First-principles data

cooperite (platinous sulfide) by hybrid DFT (HSE06) → lattice constant a 3.506 Å, lattice constant c 6.054 Å; vs measured: a = 3.47, c = 6.109 Å (tetragonal)
Ti₆ZnBi in Pm3̄, substitutional In on the Bi site, 1/4 substitution by DFT (r2SCAN) → lattice constant a 5.165 Å, mean distance from the doped site to its 12 nearest neighbours 2.883 Å, change in volume per atom -0.520 %
MoSTe in Pnma, Sb substituting for S, 1 in 8 by r²SCAN+D3(BJ) → lattice constant a 13.95 Å, lattice constant b 3.361 Å, lattice constant c 5.745 Å, mean distance from the doped site to its 3 nearest neighbours 2.768 Å, change in volume per atom 1.219 %
Co2PtNiAl2 in P4mm by DFT (r2SCAN) → lattice constant a 2.803 Å, lattice constant c 9.191 Å, density 9.786 g/cm³, mean distance to the nearest neighbour 2.464 Å
YZr2N3 in I4/mmm, C substituting for N (next to 1 Y and 5 Zr), 1 in 15 by DFT (r2SCAN) → lattice constant a 3.317 Å, lattice constant c 14.05 Å, mean distance from the doped site to its 6 nearest neighbours 2.318 Å, change in volume per atom 0.645 %
MgV₄GaC₂ in P6̄m2 by DFT (r2SCAN) → lattice constant a 2.934 Å, lattice constant c 13.39 Å
MnN2Se2 in P-3m1, -1.5% biaxial strain in the (0001) plane by r²SCAN+rVV10 → lattice constant a 3.479 Å, lattice constant c 9.968 Å, density 3.830 g/cm³, mean distance to the nearest neighbour 1.923 Å, shortest distance from N to its first shell of neighbours 1.108 Å, longest distance from N to its first shell of neighbours 1.108 Å
BaTeSe2 in P4mm, +2% biaxial strain in the (001) plane by DFT (r2SCAN) → lattice constant a 5.521 Å, lattice constant c 4.320 Å, density 5.331 g/cm³, mean distance to the nearest neighbour 2.997 Å, shortest distance from Se to its first shell of neighbours 2.833 Å, longest distance from Se to its first shell of neighbours 2.833 Å
Cs₃As (tricesium arsenide) in P6₃cm by vdW-DF-cx → lattice constant a 10.600 Å, lattice constant c 11.044 Å; vs measured: a = 10.783, c = 11.147 Å (293 K, diffraction)
AgInTe₂ (silver indium ditelluride) in I4̄2m, under biaxial strain of -0.5% in the (110) plane by DFT (r2SCAN) → lattice constant a 6.348 Å, lattice constant c 13.80 Å, density 5.707 g/cm³, mean distance to the nearest neighbour 2.682 Å, shortest distance from In to its first shell of neighbours 2.854 Å, longest distance from In to its first shell of neighbours 2.859 Å; vs measured: unstrained AgInTe2 (chalcopyrite, I-42d): density = 6.12 g/cm³ (X-ray)
SrMgSi in Pnma by DFT (r2SCAN) → lattice constant a 7.815 Å, lattice constant b 4.605 Å, lattice constant c 8.446 Å, density 3.059 g/cm³, mean distance to the nearest neighbour 2.939 Å
MnFeCo₃Ni₃ in P4mm, under biaxial strain of +1.2% in the (001) plane by DFT (PBEsol) → lattice constant a 3.527 Å, lattice constant c 6.866 Å, density 9.014 g/cm³, mean distance to the nearest neighbour 2.445 Å, shortest distance from Mn to its first shell of neighbours 2.464 Å, longest distance from Mn to its first shell of neighbours 2.494 Å
CrB-type YSi in Cmcm by BEEF-vdW → lattice constant a 4.276 Å, lattice constant b 10.539 Å, lattice constant c 3.830 Å; vs measured: a = 4.26, b = 10.53, c = 3.83 Å (orthorhombic Cmcm, 300 K, powder XRD, on the paper's own axes)
HfOsP in P31m by DFT (r2SCAN) → lattice constant a 6.377 Å, lattice constant c 3.833 Å
tetragonal silicon(IV) sulfide by hybrid DFT (HSE06) → lattice constant a 5.594 Å, lattice constant c 8.668 Å; vs measured: a = 5.42, c = 8.718 Å (X-ray diffraction)
CoFe7B4 in Amm2 by DFT (PBEsol) → lattice constant a 7.026 Å, lattice constant b 4.152 Å, lattice constant c 7.056 Å, density 7.955 g/cm³, mean distance to the nearest neighbour 2.101 Å, shortest distance from Fe to its first shell of neighbours 2.124 Å